Calculated properties

Crystal; Space group; Case; Theory; Result; lab value
K2NaRhF6; Fm-3m; -; r2SCAN meta-GGA; "Vzz at the K nucleus 0.00 ×10²¹ V/m²; Vzz at the Na nucleus 0.00 ×10²¹ V/m²; Vzz at the Rh nucleus 0.00 ×10²¹ V/m²; Vzz at the F nucleus 13.7 ×10²¹ V/m²; asymmetry parameter η of the F EFG tensor 0.00"; -
BeGaF5; C2/c; -; r2SCAN meta-GGA; formation energy from the elements -3.15 eV per atom; -
InGaSb (6.25% In)/GaAsSb (62.5% Sb) heterostructure, pseudomorphic on InAs(110); -; -; HSE06 with spin–orbit coupling; "conduction-band edge of GaAs0.375Sb0.625 above that of In0.0625Ga0.9375Sb -0.493 eV; valence-band edge of In0.0625Ga0.9375Sb above that of GaAs0.375Sb0.625 0.160 eV; theoretical energy gap of In0.0625Ga0.9375Sb 0.534 eV; theoretical energy gap of GaAs0.375Sb0.625 0.202 eV"; -
Sc6PtSb2; P-62m; -; r2SCAN meta-GGA; "Vzz at the Sb nucleus -0.48 ×10²¹ V/m²; asymmetry parameter η of the Sb EFG tensor 0.00"; -
Y4PTeSe2; P2/m; -; r2SCAN+rVV10; "bare Drude plasma energy 3.74 eV; minimum principal-axis bare plasma energy ħω_p,min 2.94 eV; ħω of the lowest plasmon 2.13 eV; width of the transparency window above the plasmon 0.00 eV; Q_LSP (−ε′/ε″) at 633 nm 0.40; percentage of solar radiation absorbed by an opaque slab 51 %"; -
Lu2TiO5; Pnma; -; r2SCAN meta-GGA; effective LO phonon energy ħω_LO 72 meV; -
Mg4BiSbN; Cmcm; -; r2SCAN meta-GGA; "reflectance at 450 nm 35 %; reflectance at 550 nm 28 %; reflectance at 633 nm 21 %; reflectance at 650 nm 20 %"; -
BiGeSbO6; P312; -; r2SCAN meta-GGA; "G 75 GPa; elastic modulus 193 GPa"; -
SrGaGeH; P3m1; T/K = 600; r2SCAN meta-GGA; "3rd-order/2nd-order force ratio in percent for thermal displacements with classical statistics 28; coherence contribution to lattice thermal conductivity in percent 3"; -
Y3Sb2S; Immm; -; r2SCAN+rVV10; "bare Drude plasma energy 3.87 eV; minimum principal-axis bare plasma energy ħω_p,min 3.60 eV; ħω of the lowest plasmon 1.13 eV; width of the transparency window above the plasmon 0.00 eV; percentage of solar radiation absorbed by an opaque slab 62 %; luminous transmittance T_lum for a 10 nm thin film 43 %"; -
FeAgGa; P4/nmm; -; r2SCAN meta-GGA; "bandwidth of hyperbolic dispersion 0.00 eV; mean imaginary part of the interband dielectric function from 800 to 2500 nm 21"; -
Sr2V2O7; Cmcm; -; r2SCAN meta-GGA; theoretical band gap Eg 1.49 eV; Sr2V2O7 (P-1): band gap = 2.97 eV (powder, UV-visible absorption edge)